Simulation summary

compound; space group; theory; formation energy [eV atom⁻¹]; experiment
Ba3La2Cr2Ti3O15; Cmmm; r2SCAN+U; -3.31; -
ordered SrCaMgSbAs₀.₅P₀.₅; Cm; MACE-MPA-0 (machine-learned potential); -0.97; -
TiPt9In2; P4/mmm; r2SCAN; -0.63; -
Zr₉W₄Ni; P6₃/mmc; r2SCAN; -0.10; -
KNpI6; C2/m; r2SCAN+rVV10; -1.03; -
Rb2SnCl6; Fm-3m; r2SCAN+rVV10; -1.83; formation enthalpy -1529 kJ/mol (powder, 298 K, solution calorimetry)
SmNi₂Si₂; I4/mmm; PBEsol; -0.90; -
Mg2Zn2SSe3; R3m; r2SCAN+D3(BJ)+SOC; -1.16; -
Rh2In3; P-3m1; HSE06; -0.54; -
HfZr2N2S; P63/mmc; r2SCAN; -1.84; -
Sc₂O₃ (scandium(III) oxide); C2/m; PBEsol; -3.59; Sc2O3 (C-type, Ia-3): formation enthalpy -1906 kJ/mol
TiTa₂W₃; Cmm2; PBEsol; -0.01; -
Ca₅PdAg₄; P4/mmm; PBEsol; -0.36; -
Ru2PtGa3; P4/mmm; r2SCAN; -0.46; -
CaLaON; Pbcm; r2SCAN; -2.27; -
CsK₂BAs₂; C2/c; r2SCAN+rVV10; -0.50; -